Simulation summary

According to r2SCAN meta-GGA, Rh3H8 (Pm-3m) has an average volume per atom of 6.7 Å3/atom.
At the LAK level, Ag₇AsS₆ (P2₁3, #198) shows an average volume per atom of 22.6 Å3/atom. Measurements on Ag7AsS6 (P213) find a volume of 20.52 Å³/atom (diffraction).
At the optB86b-vdW level, GaMnPd₂ (Fm-3m, #225) (at p = 20 GPa) shows an average volume per atom of 13.1 Å3/atom.
According to r2SCAN meta-GGA, Sr₃SiO (Imma, #74) (+1% isotropic strain within the (100) plane) has an average volume per atom of 26.1 Å3/atom. When unstrained Sr3SiO (Pnma) is measured, the volume is 25.54 Å³/atom (diffraction).
At the r2SCAN+rVV10 level, Sn₂HgSrP₂ (P-3m1, #164) shows an average volume per atom of 26.3 Å3/atom.
At the r2SCAN meta-GGA level, GaBa₂LiP₂S (I-4m2, #119) shows an average volume per atom of 23.3 Å3/atom.
According to r2SCAN meta-GGA, ScMgNO (P4/mmm, #123) (at p = 6 GPa) has an average volume per atom of 10.3 Å3/atom.
According to r2SCAN+rVV10, Cu(IO₃)₂·2H₂O (P2₁/c, #14) has an average volume per atom of 11.2 Å3/atom. In the lab, Cu(IO3)2·2H2O (P21/c) shows a volume of 11.73 Å³/atom (diffraction).
At the r2SCAN+rVV10 level, GaNi₃As₃ (Pm, #6) shows an average volume per atom of 15.1 Å3/atom.
At the r2SCAN meta-GGA level, δ-Y2S3 (P21/m) shows an average volume per atom of 23.9 Å3/atom. In experiments on it, the volume is 23.57 Å³/atom (293 K, diffraction).
At the HSEsol level, ZnAu₂Ni (I-4m2, #119) shows an average volume per atom of 14.4 Å3/atom.
At the r2SCAN+rVV10 level, TiIn₂O₅ (Pnma, #62) shows an average volume per atom of 12.2 Å3/atom.
According to r2SCAN meta-GGA, IrRe₃W (Amm2, #38) (NSP calculation) has an average volume per atom of 14.8 Å3/atom.
At the r2SCAN meta-GGA level, a randomly mixed alloy of Zn₂V₀.₅P₁.₅O₇ (C2/m, #12) (remark: The cell didn't keep the structure that is given, since its atoms lie 0.31 Å (rms) from their sites, so its values are those of a distorted form) shows an average volume per atom of 11.4 Å3/atom.
According to GGA-PBEsol, Al₂Ga₃TlAs₆ (P3m1, #156) has an average volume per atom of 23.9 Å3/atom.
At the GGA-PBEsol level, Ir₄TiHf₃ (Imm2, #44) shows an average volume per atom of 16.4 Å3/atom.
According to OFR2, Al₃MgBa (F222, #22) has an average volume per atom of 24.6 Å3/atom.
According to r2SCAN meta-GGA, TiZrSb (P4/nmm, #129) has an average volume per atom of 20.5 Å3/atom.
According to GGA-PBEsol, Pd4Ag3AuZn2 (Amm2) has an average volume per atom of 15.0 Å3/atom.
At the r2SCAN meta-GGA level, CoMnVTi (P4mm, #99) shows an average volume per atom of 12.4 Å3/atom.
At the r2SCAN+U+rVV10 level, Cr₄O₅F₂ (C2/c, #15) shows an average volume per atom of 10.4 Å3/atom.
According to r2SCANh, ReNb₇Ta₇RhO₄₀ (P1, #1) has an average volume per atom of 17.5 Å3/atom.
According to SevenNet-l3i5 (machine-learned potential), ZrGeSb (P4/nmm) (-1% uniaxial strain along [001]) has an average volume per atom of 21.4 Å3/atom.
According to r2SCAN meta-GGA, Zr₄GeSb (P4/mcc, #124) has an average volume per atom of 21.4 Å3/atom.
At the HSE06 hybrid DFT level, PbAgY (P6₃/mmc, #194) shows an average volume per atom of 24.8 Å3/atom.
According to HSE06 hybrid DFT, Y₂CaTe₄ (C2/m, #12) has an average volume per atom of 35.2 Å3/atom.
According to r2SCAN+rVV10, NaK₂TeSe₂Cl (Amm2, #38) has an average volume per atom of 29.9 Å3/atom.
According to r2SCAN meta-GGA, Co2Rh (C2/m) has an average volume per atom of 12.1 Å3/atom.
According to GGA-PBEsol, Ga₂AlZr₆C₃ (C2/m, #12) has an average volume per atom of 16.6 Å3/atom.
At the r2SCAN+rVV10 level, TmHBrCl (P6₃mc, #186) shows an average volume per atom of 19.8 Å3/atom.
According to GGA-PBEsol, Al₄Au₂Sc₃ (C2/m, #12) has an average volume per atom of 17.9 Å3/atom.
According to MACE-MPA-0 (machine-learned potential), Ta4IrRuAl6 (P-3m1) has an average volume per atom of 15.6 Å3/atom.